DFT-PBEsol gives orthorhombic GaNiMgO₄ [No. 74] (biaxially strained by +0.5% in the (100) plane) a mean atomic volume of 10 Å3/atom.

DFT-r2SCAN predicts that Ra2AcOsO6 [Fm-3m] has a mean atomic volume of 17 Å3/atom.

r2SCAN+U gives cubic CeAgCs₂Cl₆ [No. 225] an occupied Ce 4f band centre relative to the VBM of -0.20 eV, a Cl 3p orbital occupancy per atom of 5.6 and an occupied Cl 3p band centre relative to the VBM of -3.23 eV.

r2SCAN+U+rVV10 shifted to the HSE06 gap gives rhombohedral TiLi₆I₈ [No. 166] a zero-frequency electronic refractive index of 2.03, a high-frequency dielectric constant of 4.11, a refractive index at 589 nm of 2.09, an Abbe number (νd) of 24, a direct absorption edge (α = 1 μm⁻¹) of 4.07 eV and a calculated excess of the optical onset over the energy gap of 1.32 eV.

r2SCAN+rVV10 predicts that Sr₂Nb₅O₉(001)/TiN(100) has an ideal work of separation of 2.68 J m-2, a smallest cross-interface atomic separation of 2.09 angstrom and a work function difference (Sr₂Nb₅O₉ minus TiN) of 0.363 eV.

r2SCAN+rVV10 predicts that monoclinic SnCa₂Na₄As₄ [No. 9] has an energy above the convex hull of 0.0 meV/atom, a cohesion energy of 3.05 eV atom⁻¹, a ρ_calc of 3.42 g/cm3 and a formation energy E_f calculated with spin–orbit coupling (SOC) of -0.809 eV atom⁻¹.

DFT-r2SCAN predicts that tetragonal InTaHf₂ [No. 123] has a NN Hf–Ta separation of 2.94 angstrom and a NN Hf–In separation of 3.07 angstrom.

Experiment gives NaBO2 (R-3c) a = 11.925, c = 6.439 Å (X-ray diffraction). optB86b-vdW predicts that rhombohedral sodium metaborate [No. 167] has a cell length a of 11.942 angstrom and a c lattice constant of 6.334 angstrom.

PET-MAD-S 1.6 (machine-learned potential) gives orthorhombic V₂Ti₂C₃N [No. 65] (remark: without LO-TO splitting) a maximum zone-center phonon frequency (no LO-TO splitting) of 740 cm-1.

As measured, MgSiO3 (enstatite, Pbca) has a band gap of 8.8 eV (300 K, normal-incidence specular reflectance). SCAN gives monoclinic magnesium metasilicate [No. 4] a calculated band-gap energy of 5.1 eV.

DFT-r2SCAN predicts that trigonal Sn₂RhNi [No. 164] has a Ni 3d projected DOS at the Fermi level (states/eV per Ni atom) of 0.40, a Rh 4d projected DOS at the Fermi level (states/eV per Rh atom) of 0.43, a Sn 5s projected DOS at the Fermi level (states/eV per Sn atom) of 0.054 and a Sn 5p projected DOS at the Fermi level (states/eV per Sn atom) of 0.35.

DFT-r2SCAN predicts that rhombohedral Ni₂Sb₃ [No. 167] has an elastic modulus c11 of 168 GPa, an elastic modulus c12 of 78.6 GPa, an elastic modulus c13 of 69.0 GPa, an elastic modulus c33 of 138 GPa, an elastic modulus c44 of 37.2 GPa and an elastic modulus c14 of 6.3 GPa.

r2SCAN + spin-orbit coupling predicts that electron transport in hexagonal CuScGe [No. 189] (remark: The undoped crystal's own electrons and holes change the coefficient by 10 μV/K or more up to 10²¹ per cm³ at 300 K, up to 10²¹ at 600 K and up to 10²¹ at 900 K, and the second set's often at heavier doping and lower temperature too. Those values hang on the overlap, and on giving electrons and holes the same relaxation time. r2SCAN can close a real gap. HSE06 gives these bands no gap) has a maximum power factor divided by relaxation time at 300 K of 1.2 ×10¹⁰ W/(m K² s), a maximum power factor divided by relaxation time at 600 K of 1.7 ×10¹⁰ W/(m K² s) and a maximum power factor divided by relaxation time at 900 K of 1.9 ×10¹⁰ W/(m K² s).

vdW-DF-C09 predicts that trigonal AuMgNaF₆ [No. 149] (remark: doubtful: the cells may be in different spin or electronic states, so their differences needn't come from the stated change; without LO-TO splitting) has a maximum zone-center phonon frequency (no LO-TO splitting) of 433 cm-1.

DFT-r2SCAN predicts that monoclinic Ba₂NbO₉P₂F [No. 4] has an electron band mass of 3.00 m_e.

Experimentally, SnTe (Fm-3m) has a volume of 31.55 Å³/atom (diffraction). r2SCAN+rVV10 predicts that rock salt tin(II) telluride [No. 225] has a mean atomic volume of 32 Å3/atom.